DFT results

According to r²SCAN with HSE06 band edges, interstitial Sc in Y2ScN3 (P-3m1) (in the growth that favours it most) (remark: further charges may be stable) has an E_f(q = 0, E_F = E_VBM) of 3.50 eV.
At the r²SCAN with HSE06 band edges level, an Y vacancy (V_Y) in cubic Y3ScO6 (Ia-3, cubic) shows a (−2/−3) charge transition level above the VBM of 1.97 eV and a (−2/−3) charge transition level below the CBM of 3.40 eV.
At the r2SCAN level, c-Zr3N4 (I-43d, cubic) shows a ν of the strongest IR band of 256 cm⁻¹, an intensity of the strongest IR band of 5376 km/mol, an IR intensity summed over all modes of 14878 km/mol and a frequency of the highest polar LO mode of 635 cm⁻¹.
At the r2SCAN level, Mg2In (P-1) shows a plasma energy of 7.53 eV, a root-mean-square Fermi velocity of 11.3 ×10⁵ m/s, a product of resistivity and mean free path of 10.3 ×10⁻¹⁶ Ω m², a lowest plasma frequency ω_p of 7.35 eV, a plasma frequency along the direction where it is highest of 7.69 eV and a ρ × λ (best axis) of 9.76 ×10⁻¹⁶ Ω m².
At the r2SCAN level, rhombohedral Sc3AlCrN5 (R3m, rhombohedral) shows a signed distance to the hull of all other phases (positive above) of 81 meV per atom and a cohesion energy of 6.04 eV per atom.
At the r2SCAN level, monoclinic IrAu2Sn4 (C2/m, monoclinic) shows a DOS(E_F) (with SOC) of 0.37 per eV per atom.
At the r²SCAN+rVV10 level, cubic NaBa2IO6 (Fm-3m, cubic) shows a formation energy per atom of -2.1 eV per atom.
According to r2SCAN, cubic ZrFe4Au (F-43m, cubic) has an absorption cross section per unit volume of a small sphere in water from 400 to 700 nm of 15 μm²/μm³ and an absorption cross section per unit volume of a small sphere in water from 700 to 1350 nm of 3.8 μm²/μm³.
At the MACE-MPA-0 (machine-learned potential) level, orthorhombic BaSrMgSb2 (Cmc21, orthorhombic) shows a wavenumber of the lowest-lying optical phonon at the Brillouin zone centre (negative if imaginary) of 50.03 cm⁻¹.
At the r²SCAN+rVV10 level, monolayer GeS stacked on monolayer InSe shows an interface binding energy of 15.24 meV/Å², a d_int of 3.287 Å and a dipole-induced potential step at the interface of 0.032 eV.
At the r2SCAN level, RuGa2Al6 (P-62m) (remark: without LO-TO splitting) shows a highest-frequency Γ mode without LO–TO splitting of 335 cm⁻¹.
At the r2SCAN level, the (001) orthorhombic In2GeS4 surface (Pnma, orthorhombic) (S-terminated, with S beneath) shows an E_surf of 0.3 J m-2.
According to HSE06, orthorhombic Ta2V3 (Fmmm, orthorhombic) has a wavenumber of the lowest-lying optical phonon at the Brillouin zone centre (negative if imaginary) of 48.03 cm⁻¹.
At the MACE-MPA-0 (machine-learned potential) level, rhombohedral ordered In0.5Al0.5P0.75Sb0.25 (R3m, rhombohedral) (-3% biaxial strain in the (11-20) plane, other dimensions held) shows a strain-induced change in total energy of 24.50 meV per atom and a mean in-plane stress σ_∥ (positive = tensile) of -5.465 GPa.
According to r2SCAN, tetragonal BeSiP2 (I-42d, tetragonal) has a calculated minimum vertical gap between the valence and conduction bands of 1.46 eV.
At the optB86b-vdW level, tetragonal RhSn2 (I4/mcm, tetragonal) (+2% biaxial strain in the (110) plane, other dimensions held) shows a density of states within about 0.2 eV of the Fermi energy of 0.433 states/eV per atom.
According to r²SCAN+rVV10, tetragonal CaO3 (P-421m, tetragonal) has a mean atomic volume of 11 Å^3/atom.
According to PBE0, Sn incorporated on the Ga sublattice paired with a Ga vacancy (Sn_Ga–V_Ga) in monoclinic InGaZnO4 (P2/m, monoclinic) (an ordered alloy) has a metastable (−1/−2) charge transition level above the VBM of 1.67 eV.
At the r2SCAN level, orthorhombic Ba4Pd3Cu (Pmm2, orthorhombic) shows an imaginary part of the interband dielectric function at 3 eV of 11 and an imaginary part of the interband dielectric function at 5 eV of 3.2.
According to r2SCAN, Ti3MnFe4 (P4/mmm) has a mean atomic volume of 14 Å^3/atom.
At the HSE06 level, rhombohedral ordered CdTe0.75S0.25 (R3m, rhombohedral) shows a net magnetization of 0.0 μB/atom.
According to optB88-vdW, wolframite-type NiMoO4 (P2/c, monoclinic) (-1% biaxial strain in the (010) plane) (remark: not the ground state) has a largest atomic spin magnetic moment of 1.514 Bohr magnetons. Measurements on unstrained NiMoO4 (C2/m) find an ordered moment of 1.62 μB (for Ni, 1.5 K, neutron powder diffraction).
According to r2SCAN, Sc2Zr3N4 (P-3m1) has a mean atomic volume of 13 Å^3/atom.
According to HSE06+D3, ZrS2Br2 (C2/m) (+2% biaxial strain in the (001) plane) has a distance from sulfur to the furthest atom in its first coordination sphere of 2.038 Å and a strain along the (001) plane normal of -0.871 %.
At the r2SCAN level, YCu2Ge (Cmcm) shows an average Bader charge of Y of 1.69 e, an average Bader charge of Cu of -0.44 e and an average Bader charge of Ge of -0.81 e.
At the r2SCAN level, orthorhombic Sc3Cu2Zn9 (Immm, orthorhombic) shows a Cu-site V_zz of 1.61 ×10²¹ V/m², a η_Q(Cu) of 0.20, a Cu NQCC (absolute value) of 8.57 MHz and a highest nuclear quadrupole resonance frequency of copper of 4.31 MHz.
At the r2SCAN level, orthorhombic WMo2NiB3 (Cmcm, orthorhombic) shows an elastic stiffness constant C44 of 206 GPa, an elastic stiffness constant C55 of 233 GPa and an elastic stiffness constant C66 of 240 GPa.
According to vdW-DF-cx, U2Hf (P6/mmm) has a density of states within about 0.2 eV of the Fermi energy of 1.757 states/eV per atom and an average Fermi velocity of 2.101 10⁵ m/s.
According to r²SCAN+rVV10, InSb2Te4 (Cmcm) has an absorption cross section per unit volume of a small sphere in water from 400 to 700 nm of 9.9 μm²/μm³ and an absorption cross section per unit volume of a small sphere in water from 700 to 1350 nm of 2.9 μm²/μm³.
At the r2SCAN level, tetragonal CsRbGeBr4 (I4mm, tetragonal) shows a wavenumber of the lowest-lying optical phonon at the Brillouin zone centre (negative if imaginary) of -59.03 cm⁻¹.
At the r2SCAN level, orthorhombic La4Ni2Rh (Fdd2, orthorhombic) shows a rhodium 4d occupation number per atom of 8.3 and an occupied Rh 4d band center relative to the Fermi level of -2.66 eV.
At the PET-MAD-S 1.6 (machine-learned potential) level, orthorhombic Rh3Sn (Fmmm, orthorhombic) shows a mean atomic volume of 15 Å^3/atom.